{"compound": "BiSbSSe2", "space_group": "Cm", "method": "r2SCAN+D3(BJ)", "mean electron effective mass [electron masses]": 0.20}
{"compound": "intermetallic Pt8Ag", "space_group": "I4/mmm", "system": "same cell size and shape as Pt8Cu", "method": "r²SCAN", "lowest optical phonon at the zone centre (negative if imaginary) [cm⁻¹]": 101.5}
{"compound": "Bi2Se2S", "space_group": "R3m", "system": "temperature: 300 K", "method": "r2SCAN+rVV10", "median speed (heat carriers along the worst direction) [km/s]": 1.1, "median lifetime (heat carriers along the worst direction) [ps]": 95}
{"compound": "ordered Mg0.4Cd0.4Hg0.2Se0.2Te0.8", "space_group": "Cm", "system": "(010) plane strained biaxially by -2%", "method": "PET-MAD-S 1.6+D3(BJ) (machine-learned potential)", "remark": "without LO-TO splitting", "highest zone-center phonon frequency [cm⁻¹]": 297}
{"compound": "intermetallic Ag8In3", "space_group": "C2/m", "system": "(1 1 0)-oriented surface, d_slab = 11.2 Å", "method": "HISS", "work function [eV]": 4.0}
{"compound": "lithium manganese oxide (Li4Mn3O8)", "space_group": "C2/m", "system": "temperature: 300", "method": "r2SCAN+U", "share of the heat-carrying phonons' scattering that is by four-phonon collisions at 300 K by the Boltzmann equation in r2SCAN+U [%]": 19.0, "free path beyond which half of the heat is carried at 300 K by the Boltzmann equation in r2SCAN+U [nm]": 15.2}
{"compound": "AsOF", "space_group": "Cc", "system": "at 4 GPa", "method": "HSE06+D3", "longest distance from F to its first shell of neighbours [Å]": 1.791, "change in volume [%]": -18.45}
{"compound": "La4Bi2N2S", "space_group": "C2/m", "method": "r2SCAN+rVV10", "nearest neighbours (La–N) [Å]": 2.26, "nearest neighbours (La–S) [Å]": 2.91, "nearest neighbours (Bi–Bi) [Å]": 3.20}
{"compound": "Mn2C", "space_group": "P63/mmc", "method": "optB88-vdW", "density of states within about 0.2 eV of the Fermi level [states/eV per atom]": 0.536}
{"compound": "Rb2ZnI3Cl", "space_group": "Immm", "method": "r²SCAN", "mean electron effective mass [electron masses]": 0.46}
{"compound": "La2Rh6B", "space_group": "Fm-3m", "method": "r²SCAN", "mean Bader basin volume (La) [Å³]": 17.4, "mean Bader basin volume (Rh) [Å³]": 17.3, "mean Bader basin volume (B) [Å³]": 6.8}
{"compound": "silver(II) fluoride", "space_group": "Pbcn", "system": "temperature: 300 K", "method": "r2SCAN+rVV10", "lattice thermal conductivity [W/(m K)]": 1.6, "isotopically pure lattice thermal conductivity [W/(m K)]": 1.6, "lattice thermal conductivity in 100 nm grains [W/(m K)]": 1.4, "lattice thermal diffusivity [mm²/s]": 0.55, "isochoric heat capacity [MJ/(m³ K)]": 2.87, "heat capacity weighted anharmonic linewidth percent of frequency": 4.4}
{"compound": "β-lithium gallate", "method": "r²SCAN", "shear modulus [GPa]": 50.5, "Young's modulus [GPa]": 129, "Poisson ratio": 0.27, "density [g/cm³]": 4.21, "hydrostatic bulk modulus [GPa]": 94.7, "universal anisotropy index": 0.08, "measured": "density = 4.175 g/cm³ (orthorhombic)"}
{"compound": "Na2PbGeTe2Se2", "space_group": "Fmm2", "method": "B1WC", "remark": "doubtful: it includes the strain energy of another functional's geometry", "energy of mixing from Na2PbGeSe4 and Na2PbGeTe4 in the Cm structure [meV/atom]": 1.467}
{"compound": "zinc tantalum nitride (ZnTa2N4)", "space_group": "Fd-3m", "method": "r²SCAN", "cohesive energy with spin-orbit coupling [eV/atom]": 6.08}
{"compound": "phase III potassium nitrate", "system": "free carriers (electrons)", "method": "r2SCAN+SOC", "Seebeck coefficient at 600 K (doping 1e+18 per cm³) [μV/K]": -730, "Seebeck coefficient at 600 K (doping 1e+19 per cm³) [μV/K]": -532, "Seebeck coefficient at 600 K (doping 1e+20 per cm³) [μV/K]": -335, "Seebeck coefficient at 600 K (doping 1e+21 per cm³) [μV/K]": -151}
{"compound": "cadmium molybdenum sulfide (CdMo4S8)", "space_group": "P63/mmc", "method": "HSE06", "calculated band gap [eV]": 0.7}
{"compound": "rubidium fluoride (RbF2)", "space_group": "I4/mmm", "method": "HSE06", "calculated least direct gap [eV]": 4.40}
{"compound": "aluminum zirconium nitride (AlZr4N3)", "space_group": "P63/mmc", "system": "(10-10)-oriented surface", "method": "r2SCAN+rVV10", "surface energy [J/m²]": 2.1}
{"compound": "Ba3V2Se3S4", "space_group": "P63", "method": "r2SCAN+rVV10", "electron mass (in the ab plane) [m_e]": 14, "electron mass (along c) [m_e]": 2.0}
{"compound": "amorphous Fe65B25Ta10", "method": "r²SCAN", "remark": "a learned potential made the glass", "density [g/cm³]": 8.80}
{"compound": "HfSSe", "space_group": "C2/m", "method": "rVV10", "lowest optical phonon at the zone centre (negative if imaginary) [cm⁻¹]": 47.88}
{"compound": "ordered BaHf0.5Ti0.5O3", "space_group": "Fm-3m", "method": "an optimally tuned hybrid (PBE-based)", "tuned share of exact exchange at short range [%]": 23.1, "spread of the Wannier function that it's tuned on [Å²]": 1.52}
{"compound": "Ce6ZnSi2S14", "space_group": "P3", "method": "HSE06", "calculated least direct gap [eV]": 2.84, "measured": "Ce6ZnSi2S14 (hexagonal, P63): band gap = 1.8 eV"}
{"compound": "intermetallic Sc2Mn2Fe15", "space_group": "R-3m", "method": "r²SCAN", "quadrupole coupling size (Mn) [MHz]": 48.5, "highest NQR line (Mn) [MHz]": 14.5}
{"compound": "potassium plutonium fluoride (K2PuF6)", "space_group": "Immm", "method": "r²SCAN", "hole mass (along b) [m_e]": 12, "hole mass (along a) [m_e]": 26}
{"compound": "intermetallic CaMg3Ir", "space_group": "P21/m", "method": "r²SCAN", "states at the Fermi level per eV per atom of its element (Ca 3d)": 0.29, "states at the Fermi level per eV per atom of its element (Ir 5d)": 0.37}
{"compound": "NaH2SeI", "space_group": "Pmma", "method": "r2SCAN+rVV10", "calculated least direct gap [eV]": 4.08, "calculated band gap with spin-orbit coupling [eV]": 3.82}
{"compound": "magnesium iron gallium oxide (MgFeGaO4)", "space_group": "Imma", "method": "r2SCAN+U", "largest spin moment within a sphere [μB]": 4.03, "best other order less best altermagnet [meV per magnetic atom]": -18}
{"compound": "Cu", "space_group": "Fm-3m", "system": "+2% uniaxial strain along [110]", "method": "PET-OMat-S (machine-learned potential)", "volume [Å³ per atom]": 12, "measured": "unstrained Cu (Fm-3m): volume = 11.81 Å³/atom (diffraction)"}
{"compound": "zinc orthostannate", "space_group": "Cmmm", "system": "(1 1 0)-oriented surface, outermost layer Zn, subsurface O, from the bulk band edges", "method": "r²SCAN", "surface electron affinity [eV]": 5.1, "measured": "Zn2SnO4 (Fd-3m): surface electron affinity = 4.33 eV"}
{"compound": "C26H30I6N4S2", "space_group": "P-1", "method": "r2SCAN+rVV10", "volume [Å³ per atom]": 12}